Computed values

Q: What does PBEsol give for rhombohedral ordered In₀.₂₅Al₀.₇₅Sb (R3m, no. 160)?
A: The computed band gap E_g is 0.77 eV.

Task: estimate the PBEsol result for zinc-blende CdTe (+0.5% biaxial strain in the (001) plane).
Answer: volumetric mass density 5.805 g cm⁻³, mean nearest-neighbor separation 2.815 Å, shortest Te–neighbor distance in the first coordination shell 2.815 Å, maximum first-shell bond length around tellurium 2.815 Å and strain perpendicular to the (001) plane -0.681 %
When unstrained CdTe (F-43m) is measured, the density is 5.86 g/cm³ (300 K).

Q: What does HSE06+D3 give for ZrPo3Cl6 (P2)?
A: The computed minimum direct band gap is 1.87 eV, the volumetric mass density is 5.15 g cm⁻³ and the decomposition energy (negative if stable) is 54 meV per atom.

Task: estimate the vdW-DF-cx result for sphalerite-type CdSe (+2.4% biaxial strain in the (001) plane).
Answer: computed minimum direct band gap 0.464 eV
In the lab, unstrained CdSe (sphalerite, F-43m) shows a band gap of 1.7 eV (300 K, direct).

Task: estimate the r2SCAN+rVV10 result for trigonal Mg₇O₆(OH)₂ (P3̄m1, no. 164).
Answer: E_ST(h⁺) 0.57 eV and self-trapped hole level depth 1.51 eV

Task: estimate the PBEsol result for orthorhombic CoB(100) surface (Pnma, no. 62) (10.2 Å film).
Answer: mean nearest-neighbor separation 1.933 Å, vertical distance between the film's topmost and bottommost nuclei 9.131 Å and min. internuclear distance 1.807 Å

Task: estimate the r2SCAN result for Cu3FePdO8 (R-3m).
Answer: volumetric mass density 5.75 g cm⁻³, atomisation energy per atom 3.88 eV per atom and total DOS at the Fermi energy 0.454 per eV per atom

Task: estimate the HSE06 result for rhombohedral NH₄I₇ (R3m, no. 160).
Answer: computed band gap E_g 2.35 eV

Task: estimate the PBE+D3(BJ) result for a 2D form of monoclinic TiSnSSe₃ (Pm, no. 6) (1 layer).
Answer: energy of cleavage 0.39 J/m²

Q: What does MACE-MPA-0 (machine-learned potential) give for monoclinic InGa₂Al₂As₄P (Cm, no. 8)?
A: The K_0 is 70 GPa.

Task: estimate the r2SCAN+rVV10 result for Tl4(I2)(IO3)2I2 (C2/m).
Answer: volumetric mass density 6.45 g cm⁻³, decomposition energy (negative if stable) 39 meV per atom and atomisation energy per atom 2.73 eV per atom

Task: estimate the r2SCAN+rVV10 result for NaTlF4 (I41/amd).
Answer: volumetric mass density 6.63 g cm⁻³ and atomisation energy per atom 3.59 eV per atom

Q: What does r2SCAN give for TaNbN2 (P4/mmm)?
A: The density of states within about 0.2 eV of the Fermi energy is 0.454 states/eV per atom, the ħω_p (directional average) is 10.21 eV, the basal-plane Drude plasma energy ħω_p is 10.40 eV, the free-carrier plasma energy in the c direction is 9.801 eV, the orientation-averaged ρλ product is 4.854 10⁻¹⁶ Ω m² and the resistivity–mean free path product in the basal plane is 4.713 10⁻¹⁶ Ω m².

Q: What does r2SCAN give for cubic Y₂Pd₆H (Fm3̄m, no. 225)?
A: The volumetric mass density is 9.77 g cm⁻³, the atomisation energy per atom is 4.73 eV per atom and the total DOS at the Fermi energy is 0.157 per eV per atom.

Task: estimate the PBEsol result for FeSi-type RuSi (P213).
Answer: volumetric mass density 8.314 g cm⁻³, mean nearest-neighbor separation 2.380 Å, length of lattice vector a 4.690 Å and Ru-site bond length averaged over the 13 nearest neighbours 2.683 Å
Experiment gives RuSi (P213) a density of 8.25 g/cm³ (FeSi type) and a = 4.7 Å (cubic, T^4).

Q: What does PET-OMAD-S (machine-learned potential) give for rhombohedral YOF (R-3m)?
A: The volume per atom is 12.9 Å3/atom.
When it is measured, the volume is 13.10 Å³/atom (diffraction).

Q: What does an independent-particle absorption spectrum (r2SCAN+rVV10, shifted to G0W0's gap) give for beta-TeI?
A: The linear absorption coefficient at a wavelength of 1064 nm is 0.00 per μm, the birefringence value (Δn) at λ = 1064 nm is 0.595, the n at 1064 nm is 3.61 and the computed absorption onset relative to the band gap is 0.40 eV.

Task: estimate the PET-OMAD, quasi-harmonic to first order (on a structure that the potential relaxed and DFT didn't) result for AgCd (Pnma).
Answer: mean linear thermal expansivity at 300 K calculated with a machine-learned force field (MLFF) 6.0 ×10⁻⁶ K⁻¹, a-axis CTE at 300 K (MLIP) -17.1 ×10⁻⁶ K⁻¹, b-axis CTE at 300 K (ML potential) 12.0 ×10⁻⁶ K⁻¹ and coefficient of linear thermal expansion parallel to c at 300 K (machine learning force field) 23.2 ×10⁻⁶ K⁻¹
In the lab, AgCd (Pm-3m) shows a linear thermal expansion coefficient of 20 10⁻⁶/K (293 K). In the lab, AgCd (cubic, Pm-3m) shows a linear thermal expansion coefficient of 20 10⁻⁶/K (298 K).

Task: estimate the PBEsol result for wurtzite ZnS (P6₃mc, no. 186).
Answer: static dielectric constant ε_0 8.8
Experiment gives ZnS (F-43m) a static permittivity of 8.9 (300 K, oscillator fit to infrared reflectivity).

Q: What does r2SCAN give for monoclinic LiSc(CN₂)₂ (C2/m, no. 12)?
A: The volumetric mass density is 2.42 g cm⁻³, the decomposition energy (negative if stable) is 8 meV per atom and the atomisation energy per atom is 5.85 eV per atom.

Q: What does PBE give for hexagonal NbC (P6₃/mmc, no. 194)?
A: The density of states within about 0.2 eV of the Fermi energy is 0.464 states/eV per atom and the average electron speed at the Fermi level is 5.802 10⁵ m/s.

Task: estimate the r2SCAN result for monoclinic Ta₂W₂Al₁₁ (C2/m, no. 12).
Answer: total magnetic moment per atom 0.00 μB per atom

Q: What does PBEsol give for trigonal ordered Sn₀.₂₅Si₀.₇₅ (P3m1, no. 156) (-2% biaxial strain in the (0001) plane)?
A: The computed band gap E_g is 0.00 eV.

Q: What does r2SCAN+U give for monoclinic TiF₃ (C2/c, no. 15)?
A: The maximum spin polarization of the current over all directions is 0.0 %, the maximal altermagnetic spin-splitting energy is 0.00 eV, the mean altermagnetic spin-splitting energy ⟨ΔE⟩ is 0.000 eV and the energy gain of the most stable altermagnetic configuration over the lowest non-altermagnetic one is -11.2 meV per magnetic atom.